First-principles data

Ag1 Co2 Ni5 (space group No. 3) | r²SCAN | electronic density of states near the Fermi level (within about 0.2 eV): 0.952 states/eV per atom | spin polarization near the Fermi level: -71.59 % | maximum local spin moment: 2.007 μB
Au1 In1 Mg1 Zr1 (space group No. 47) | r²SCAN | electric field gradient V_zz at Mg: 1.48 ×10²¹ V/m² | EFG asymmetry parameter η at the Mg site: 0.14 | size of the Mg NMR quadrupolar coupling C_Q: 7.14 MHz | highest zero-field quadrupole resonance frequency of the Mg nuclei: 2.13 MHz | electric field gradient V_zz at Zr: -2.86 ×10²¹ V/m²
CoPd (space group P3m1) | r²SCAN | electronic density of states near the Fermi level (within about 0.2 eV): 0.754 states/eV per atom | Fermi-surface average of v_F: 4.020 10⁵ m/s | spin polarization near the Fermi level: -64.93 % | maximum local spin moment: 2.113 μB [experiment: Co0.5Pd0.5 (alloy, Fm-3m): ordered moment = 1.97 μB (for Co, magnetic diffuse neutron scattering)]
Cs2 H6 Si1 (space group No. 225) | r²SCAN | V/N: 17.2 Å3/atom